Computed values

Within r2SCAN shifted to the HSE06 gap, PdP2 (space group Pa-3) is found to have a zero-frequency electronic refractive index of 5.13, a high-frequency dielectric constant of 26.3, a real part of the complex refractive index at 589 nm of 4.79, a photon energy at which the direct absorption coefficient reaches 1 μm⁻¹ of 1.09 eV, a calculated absorption onset relative to the band gap of 0.72 eV and a photon energy at which the direct absorption coefficient reaches 10 μm⁻¹ of 1.20 eV.

Within r2SCAN+U, monoclinic manganese vanadium oxide (MnV$_{3}$O$_{8}$) (space group Cm, no. 8) (absolute temperature 600 K) is found to have a frequency below which phonons contribute 50% of κ$_{L}$ of 68 1/cm and a frequency below which phonons contribute 90% of κ$_{L}$ of 290 1/cm.

Within r2SCAN+rVV10, rhombohedral potassium yttrium telluride (KYTe$_{2}$) (space group R-3m, no. 166) is found to have an average phonon frequency of the K atoms of 115 1/cm, an average phonon frequency of the Y atoms of 128 1/cm and an average phonon frequency of the Te atoms of 95 1/cm.

Within r2SCAN+U, orthorhombic magnesium nickel oxide (Mg$_{2}$NiO$_{4}$) (space group Imma, no. 74) is found to have a bulk modulus K of 160 GPa.

When MnO3Si (rhodonite, P-1) is measured, the refractive index is 1.733 (at 589 nm). monoclinic MnO$_{3}$Si (space group C2/c, no. 15) was studied in r2SCAN+U shifted to the HSE06 gap, where its refractive index at 589 nm in a direction 19° from the a axis equals 1.72, its index of refraction for b-polarized light (589 nm) equals 1.73 and its index of refraction at 589 nm for light polarized 38° from the c-axis equals 1.75.

Within r²SCAN, Ca2SnGe2 (space group P4/mbm) is found to have an optical dielectric constant (real part, 633 nm) of -3.0 and an imaginary relative permittivity (2nk) at 633 nm of 26.

Within r²SCAN, hexagonal Ba-Au-Zn compound BaAuZn (space group P6$_{3}$/mmc, no. 194) is found to have an unscreened intraband plasma energy of 4.86 eV, a lowest principal unscreened plasma frequency of 4.23 eV, a lowest volume plasmon energy E$_{p}$ of 3.85 eV, a transparency bandwidth above the plasmon resonance of 0.00 eV, a Q$_{LSP}$ (−ε′/ε″) at 633 nm of 0.56 and an absorptance averaged over the solar spectrum in the opaque limit of 35 %.

Ni incorporated on the Ga sublattice (NiGa) in tetragonal Ga$_{2}$S$_{2}$Te (space group I4$_{1}$md, no. 109) was studied in HSE, where its acceptor ionization energy (0/−) equals 0.49 eV, its (0/−) thermodynamic transition level below the conduction band edge equals 2.53 eV, its (−/2−) thermodynamic transition level above the valence band edge equals 2.52 eV and its (−/2−) thermodynamic transition level below the conduction band edge equals 0.49 eV.

tetragonal Zr-Ni-Cu compound Zr$_{2}$Ni$_{9}$Cu (space group P4/mmm, no. 123) was studied in r²SCAN, where its maximum ρλ over the transport axes equals 41.4 ×10⁻¹⁶ Ω m² and its transport spin polarization equals 3 %.

Sn2PbS2I2 (space group C2/m) was studied in HISS, where its mean atomic volume equals 35.8 Å^3/atom.

Within HSE, hexagonal barium silver gold arsenide (Ba$_{2}$AgAuAs$_{2}$) (space group P-6m2, no. 187) is found to have a calculated band gap in the presence of spin-orbit coupling of 0.00 eV.

orthorhombic La-Co-Sn compound La$_{5}$CoSn$_{2}$ (space group Pbam, no. 55) was studied in r²SCAN, where its log-log slope of magnetic moment versus volume equals 4.60 and its K equals 45.3 GPa.

Within r2SCAN+rVV10, K2SnAs2S6 (space group P-3) is found to have an As–S nearest-neighbor distance of 2.26 Å, a Sn–S nearest-neighbor distance of 2.57 Å and a K–S nearest-neighbor distance of 3.22 Å.

Within r²SCAN, TiNb3In (space group C2/m) is found to have a L* of 81, a color coordinate a* of 0.00, a color parameter b* of 4 and a chroma C* of 4.

TiRhZn2 (space group F-43m) was studied in r²SCAN, where its mean atomic volume equals 14.2 Å^3/atom.

Within r²SCAN, monoclinic Pd-Pt-Ag-Au compound Pd$_{2}$PtAg$_{2}$Au$_{2}$ (space group C2/m, no. 12) is found to have a free-carrier plasma frequency of 4.16 eV, an rms electron group velocity at E$_{F}$ of 4.81 ×10⁵ m/s, a λ × ρ$_{0}$ of 17.1 ×10⁻¹⁶ Ω m², a minimum plasma energy ħω_p of 3.84 eV, a Drude plasma energy (maximum over directions) of 4.51 eV and a ρ × λ (best axis) of 14.9 ×10⁻¹⁶ Ω m².

Within r²SCAN, tetragonal Ti-Ru-Cu compound Ti$_{5}$Ru$_{4}$Cu (space group P4/mmm, no. 123) is found to have an optical dielectric constant (real part, 633 nm) of 18 and an imaginary relative permittivity (2nk) at 633 nm of 32.

monoclinic gallium aluminum ruthenium nitride (Ga$_{7}$Al$_{24}$RuN$_{32}$) (space group Cm, no. 8) was studied in r²SCAN, where its crystal density equals 4.09 g/cm^3, its energy above the lowest-energy combination of other phases equals 63 meV per atom and its cohesive energy (E$_{coh}$) equals 5.45 eV per atom.

Within r²SCAN, Ca2Sc4Bi3O2 (space group I4/mmm) is found to have an average Bader volume of Ca of 14.5 Å^3, an average Bader volume of Sc of 12.2 Å^3, an average Bader volume of Bi of 45.5 Å^3 and an average Bader volume of O of 15.1 Å^3.

Within r2SCAN+rVV10, from the optical spectrum, Mg2PdAgGeSb (space group I212121) is found to have a free-carrier plasma frequency ω$_{p}$ of 4.87 eV.

Measurements on unstrained HgTe (F-43m) find a band gap of 0 eV (a semimetal, at an unstated temperature). Within optB88-vdW, cinnabar HgTe (under biaxial strain of +1% in the (11-20) plane) is found to have a calculated min. direct gap of 0.591 eV.

hexagonal La-Sc-Ga compound LaSc$_{2}$Ga$_{6}$ (space group P6/mmm, no. 191) was studied in r²SCAN (remark: metallic, and in good metals electrons carry most of the heat), where its K/μ equals 1.54, its longitudinal sound velocity v$_{L}$ equals 5.03 km s⁻¹, its shear-wave speed c$_{s}$ equals 2.97 km s⁻¹, its average acoustic velocity equals 3.29 km s⁻¹, its Debye temperature θ$_{D}$ equals 358 K and its κ$_{L}$,min equals 0.81 W/mK.

orthorhombic Zr-Au-Ag compound ZrAuAg$_{2}$ (space group Pmm2, no. 25) was studied in r²SCAN, where its mean atomic volume equals 18.6 Å^3/atom.

Within BLYP, Sc2Al (space group P63/mmc) is found to have a mean atomic volume of 21.8 Å^3/atom.

La2Cu3GaGe4 (space group P-4m2) was studied in BEEF-vdW, where its DOS near E$_{F}$ (about ±0.4 eV) equals 0.285 states/eV per atom.

Within r²SCAN, rhombohedral Nb-Fe-Sn compound Nb$_{2}$Fe$_{3}$Sn$_{2}$ (space group R3m, no. 160) is found to have a lowest optical-branch frequency at the BZ center (negative for an imaginary mode) of 137.2 1/cm.

Within r2SCAN+U, a triclinic perovskite BiNiO$_{3}$(112) slab is found to have a ΔE$_{ads}$(CO) at a metal/metalloid cation site of -0.69 eV.

Within r²SCAN, the (111) surface of NaAgGa6 (space group P4/mmm) is found to have a surface energy of 0.65 J/m^2.

rhombohedral AsGeMgP (space group R3m, no. 160) was studied in GGA-PBEsol, where its bulk modulus K equals 55 GPa.

MnPd5Ag2 (space group I4/mmm) was studied in r²SCAN, where its bulk modulus K equals 149 GPa.

Within r²SCAN, tetragonal Hf-Pd-Au compound HfPd$_{2}$Au (space group P4/mmm, no. 123) is found to have a V$_{zz}$ at the Hf nucleus of 10.8 ×10²¹ V/m², a Hf quadrupolar asymmetry parameter η$_{Q}$ of 0.00, a Hf NQCC (absolute value) of 879 MHz, a Hf NQR frequency ν$_{NQR}$ (highest line) of 188 MHz, a V$_{zz}$ at the Pd nucleus of -6.43 ×10²¹ V/m² and a Pd quadrupolar asymmetry parameter η$_{Q}$ of 0.00.

The F vacancy (VF) in monoclinic Ba$_{2}$F$_{6}$OTi (space group Cc, no. 9) (Wyckoff 4a (0.32, 0.46, 0.05), at the chemical potential limit that most favors the defect) was studied in r2SCAN with HSE06 band edges (remark: further charges may be stable; Its formation energy is below zero at every Fermi level, so either the crystal takes up this defect in bulk, or a competing phase that would limit it isn't listed), where its midgap formation energy equals -1.45 eV.